First-principles data

crystal, space group, system, theory, remark, result, observed
V4Mn2Al3C3, C2/c, -, r²SCAN, -, energy above hull 74 meV/atom; cohesive energy 5.34 eV/atom; states at Fermi level 0.33 per eV per atom; unenhanced Sommerfeld coefficient 9.4 mJ/(mol K²); density 5.08 g/cm³, -
Na2AgPuBr8, No. 10, -, r2SCAN+rVV10, -, energy above hull 60 meV/atom; cohesive energy 3.03 eV/atom; states at Fermi level 0.21 per eV per atom; unenhanced Sommerfeld coefficient 6.0 mJ/(mol K²); density 4.72 g/cm³; formation energy with spin-orbit coupling -1.280 eV/atom, -
tetragonal Mn3Ge, I4/mmm, -, r²SCAN, -, volume at 300 K 13.12 Å³/atom; density at 300 K 7.52 g/cm³; static bulk modulus 105 GPa; heat capacity at constant pressure at 300 K 98.0 J/(mol K); specific heat at 300 K 0.412 J/(g K); electrons part of heat capacity 1.6 J/(mol K), "Mn3Ge (hexagonal kagome, antiferromagnetic, P63/mmc): bulk modulus 65.9 GPa (single crystal, 300 K, resonant ultrasound spectroscopy)"
Nb3Fe8Ga, No. 156, -, r²SCAN, -, energy above hull 77 meV/atom; cohesive energy 4.99 eV/atom; states at Fermi level 0.76 per eV per atom; unenhanced Sommerfeld coefficient 21.6 mJ/(mol K²); density 8.22 g/cm³, -
Fe3PtAs8, No. 10, -, r²SCAN, -, energy above hull 37 meV/atom; cohesive energy 3.76 eV/atom; states at Fermi level 0.18 per eV per atom; unenhanced Sommerfeld coefficient 5.2 mJ/(mol K²); density 8.09 g/cm³; formation energy with spin-orbit coupling -0.210 eV/atom, -
Pt3Pb intermetallic, -, -, r²SCAN, -, volume change on forming from the elements -10.98 %; heat of formation -45.56 kJ/mol; energy above competing phases 13.36 kJ/mol; Young's modulus 134.200 GPa; bulk modulus 192.0 GPa; shear modulus 48.5 GPa, -
MgScNO, No. 123, -, PET-OMAD-S (machine-learned potential), -, lowest optical phonon at the zone centre (negative if imaginary) 249.5 cm⁻¹; mean linear thermal expansion coefficient at 300 K 8.846 10⁻⁶/K; thermal expansion coefficient across the c axis at 300 K 10.25 10⁻⁶/K; thermal expansion coefficient along the c axis at 300 K 6.042 10⁻⁶/K; mean Grüneisen parameter at 300 K 1.595; heat capacity at constant pressure at 300 K 77.16 J/(mol K), -
Ru2Co11NiZn2, No. 139, -, PBEsol+DMFT, -, electronic heat capacity coefficient γ 144.56 mJ/(mol K²), -
Nb6MoCo, No. 139, -, r²SCAN, -, energy above hull 44 meV/atom; cohesive energy 6.15 eV/atom; states at Fermi level 0.68 per eV per atom; unenhanced Sommerfeld coefficient 12.80 mJ/(mol K²); density 8.76 g/cm³, -
CeVAsO, P4/nmm, -, r²SCAN, -, energy above hull 0.0 meV/atom; cohesive energy 5.69 eV/atom; states at Fermi level 0.56 per eV per atom; unenhanced Sommerfeld coefficient 5.28 mJ/(mol K²); density 6.84 g/cm³, -
Ni3Rh2Pt6, No. 2, -, r²SCAN, -, energy above hull 49 meV/atom; cohesive energy 5.41 eV/atom; states at Fermi level 0.91 per eV per atom; unenhanced Sommerfeld coefficient 23.5 mJ/(mol K²); density 16.74 g/cm³; formation energy with spin-orbit coupling -0.049 eV/atom, -
Nb2CN, Pmma, -, PBEsol+DMFT, -, electronic heat capacity coefficient γ 4.432 mJ/(mol K²), -
Ni2GaAl2, No. 164, -, r²SCAN, -, energy above hull 10 meV/atom; cohesive energy 4.43 eV/atom; states at Fermi level 0.25 per eV per atom; unenhanced Sommerfeld coefficient 2.95 mJ/(mol K²); density 5.91 g/cm³, -
Zn3SiO5, No. 4, -, "r2SCAN, harmonic, at constant volume", -, harmonic heat capacity at 298 K by r2SCAN 162.0 J/(mol K), -
Y4MnSn8, No. 25, -, r²SCAN, -, energy above hull 41 meV/atom; cohesive energy 4.08 eV/atom; states at Fermi level 0.36 per eV per atom; unenhanced Sommerfeld coefficient 10.9 mJ/(mol K²); density 6.75 g/cm³; formation energy with spin-orbit coupling -0.555 eV/atom, -
Mg3Ni2PdIn3, P-62m, -, r²SCAN, -, energy above hull 84 meV/atom; cohesive energy 3.10 eV/atom; states at Fermi level 0.39 per eV per atom; unenhanced Sommerfeld coefficient 8.19 mJ/(mol K²); density 6.86 g/cm³, -
amorphous Ga28Se6Te66, -, -, r2SCAN+rVV10, a learned potential made the glass, vibrational entropy at 300 K 5.48 k_B per atom; zero-point energy 21.3 meV/atom, -
Ir3Te4Se2, No. 12, -, r²SCAN, -, energy above hull 0.0 meV/atom; cohesive energy 4.32 eV/atom; states at Fermi level 0.17 per eV per atom; unenhanced Sommerfeld coefficient 3.69 mJ/(mol K²); density 10.16 g/cm³; formation energy with spin-orbit coupling -0.356 eV/atom, -
CaMgPt2Al2, P-3m1, -, r²SCAN, -, energy above hull 31 meV/atom; cohesive energy 4.67 eV/atom; states at Fermi level 0.41 per eV per atom; unenhanced Sommerfeld coefficient 5.76 mJ/(mol K²); density 7.43 g/cm³; formation energy with spin-orbit coupling -0.924 eV/atom, -
YZrZn6, No. 187, -, r²SCAN, -, energy above hull 57 meV/atom; cohesive energy 2.65 eV/atom; states at Fermi level 0.45 per eV per atom; unenhanced Sommerfeld coefficient 8.56 mJ/(mol K²); density 6.97 g/cm³, -
ZrTaV2GeSi, No. 99, 1/1 SL, PBEsol+DMFT, -, electronic heat capacity coefficient γ 7.956 mJ/(mol K²), -
Ag3CuIn4Te8, No. 81, -, r2SCAN+rVV10, -, isochoric heat capacity (50 K) 205 J/(mol K); isochoric heat capacity (100 K) 320 J/(mol K); isochoric heat capacity (200 K) 376 J/(mol K); isochoric heat capacity (298 K) 389 J/(mol K); isochoric heat capacity (600 K) 397 J/(mol K); isochoric heat capacity (1000 K) 398 J/(mol K), -
Ba2PtInO6, No. 166, -, r²SCAN, -, energy above hull 35 meV/atom; cohesive energy 4.83 eV/atom; states at Fermi level 0.48 per eV per atom; unenhanced Sommerfeld coefficient 11.4 mJ/(mol K²); density 7.64 g/cm³; formation energy with spin-orbit coupling -1.927 eV/atom, -
Ta3TiVN5, P3m1, -, PBEsol+DMFT, -, electronic heat capacity coefficient γ 8.00 mJ/(mol K²), -
PdAl2 with indium occupying 6 out of 14 aluminum sites, -, -, r²SCAN, it fails the test of stability, volume change on forming from the elements 3.08 %; heat of formation -0.537 eV/atom; energy above competing phases 0.101 eV/atom, -
Hf4NiZn, No. 124, -, r²SCAN, -, energy above hull 45 meV/atom; cohesive energy 5.48 eV/atom; states at Fermi level 1.21 per eV per atom; unenhanced Sommerfeld coefficient 17.10 mJ/(mol K²); density 12.5 g/cm³; formation energy with spin-orbit coupling -0.228 eV/atom, -
HoTiGe(001), No. 129, t_film = 7.6 Å, PBEsol+DMFT, -, electronic heat capacity coefficient γ 8.145 mJ/(mol K²), -
ScCu6Si2, No. 123, -, r²SCAN, -, energy above hull 39 meV/atom; cohesive energy 4.34 eV/atom; states at Fermi level 0.33 per eV per atom; unenhanced Sommerfeld coefficient 7.11 mJ/(mol K²); density 6.75 g/cm³, -
Sc7In3N2, No. 65, -, r²SCAN, -, isochoric heat capacity (50 K) 58 J/(mol K); isochoric heat capacity (100 K) 150 J/(mol K); isochoric heat capacity (200 K) 235 J/(mol K); isochoric heat capacity (298 K) 266 J/(mol K); isochoric heat capacity (600 K) 290 J/(mol K); isochoric heat capacity (1000 K) 296 J/(mol K), -
Zr2Mo4In3C3, C2/c, -, r²SCAN, -, energy above hull 40 meV/atom; cohesive energy 5.67 eV/atom; states at Fermi level 0.50 per eV per atom; unenhanced Sommerfeld coefficient 14.0 mJ/(mol K²); density 8.37 g/cm³, -
MnAuSb2, No. 6, -, r²SCAN, -, energy above hull 117 meV/atom; cohesive energy 2.99 eV/atom; states at Fermi level 0.43 per eV per atom; unenhanced Sommerfeld coefficient 4.04 mJ/(mol K²); density 9.36 g/cm³; formation energy with spin-orbit coupling -0.060 eV/atom, -
LaSc2N3, No. 11, -, "PET-MAD, harmonic, on a structure that the potential relaxed and DFT didn't", -, ratio of the lowest phonon gap's upper edge to its lower (1 if there is no gap) by a learned potential 1; zero-point energy by a learned potential 61.3 meV per atom; vibrational entropy at 298 K by a learned potential 118.2 J/(mol K), -